First-principles data

* vanadium telluride (VTe2) (#194): r2SCAN+rVV10 average volume per atom 25.7 Å³/atom [expt.: VTe2 (C2/m): volume = 24.47 Å³/atom (diffraction)]
* Ir2Be (P-3m1): r2SCAN+rVV10 average volume per atom 12.4 Å³/atom
* Y-Cu-Au compound YCu4Au (#216): r²SCAN average volume per atom 14.7 Å³/atom
* C17H22B10 (#2), under 4 GPa pressure: r2SCAN+D3(BJ) average volume per atom 7.6 Å³/atom [expt.: C17H22B10 (P-1) at ambient pressure: volume = 9.63 Å³/atom (293 K, diffraction)]
* Hf-Mo-Ru compound Hf3MoRu2 (#123): r²SCAN average volume per atom 17.3 Å³/atom
* NiPSe (#198): r²SCAN average volume per atom 15.4 Å³/atom
* C12H8N2Se4 (#2): HSE06+D3(BJ) average volume per atom 12.3 Å³/atom
* rock-salt RbI: HSE average volume per atom 51.8 Å³/atom [expt.: volume = 49.21 Å³/atom (diffraction)]
* Ru-Fe-Al compound Ru2FeAl (#225), -0.8% equibiaxial strain in (110): MACE-MPA-0 (machine-learned potential) (remark: not the ground state) average volume per atom 13.3 Å³/atom
* xenotime-type LuPO4: vdW-DF average volume per atom 12.1 Å³/atom [expt.: volume = 11.45 Å³/atom (diffraction)]
* calcium manganese silicide (CaMnSi) (#129): r²SCAN average volume per atom 20.7 Å³/atom [expt.: volume = 20.81 Å³/atom (diffraction)]
* β-MoB (#63), -0.5% equibiaxial strain in (100): r²SCAN average volume per atom 10.2 Å³/atom [expt.: unstrained MoB (I41/amd): volume = 10.23 Å³/atom (diffraction)]
* CuLi4NI2 (#71): r2SCAN+rVV10 average volume per atom 19.6 Å³/atom
* yttrium telluride (Y8Te3) (#12): PET-OMAD-S (machine-learned potential) average volume per atom 28.7 Å³/atom
* Mg-Ir-Ga compound MgIrGa (#107): GGA-PBEsol average volume per atom 15.0 Å³/atom
* LaPd3Sb2 (C2/m): r²SCAN average volume per atom 21.3 Å³/atom
* B2 MnNi: GGA-PBEsol average volume per atom 11.8 Å³/atom [expt.: volume = 13.23 Å³/atom (diffraction)]
* potassium silver lead bromide (K2AgPbBr5) (#36): r2SCAN+rVV10 average volume per atom 31.6 Å³/atom
* lithium calcium oxide (LiCaO) (#123): r²SCAN average volume per atom 15.7 Å³/atom
* Fe-Pd-Ni compound Fe2PdNi (#139): GGA-PBEsol average volume per atom 12.0 Å³/atom
* open-framework Si (Si24), ε_[001] = +1.6%, uniaxial: PET-OMat-S (machine-learned potential) average volume per atom 22.2 Å³/atom [expt.: unstrained Si (Fd-3m): volume = 20.02 Å³/atom (298 K, diffraction)]
* S (P21/c), -1% biaxial strain in the (010) plane: PET-OMAD-S+D3(BJ) (machine-learned potential) (remark: doubtful: it relaxed to a cell whose proportions differ from the given one's by over 8%) average volume per atom 20.6 Å³/atom [expt.: unstrained S (P21/c): volume = 24.41 Å³/atom (diffraction)]
* ordered CuGe0.75Si0.25O3 (#25): r2SCAN+U+rVV10 average volume per atom 11.5 Å³/atom
* C10H4Bi2S2 (#14), -1% equibiaxial strain in (001): r2SCAN+D3(BJ) average volume per atom 14.0 Å³/atom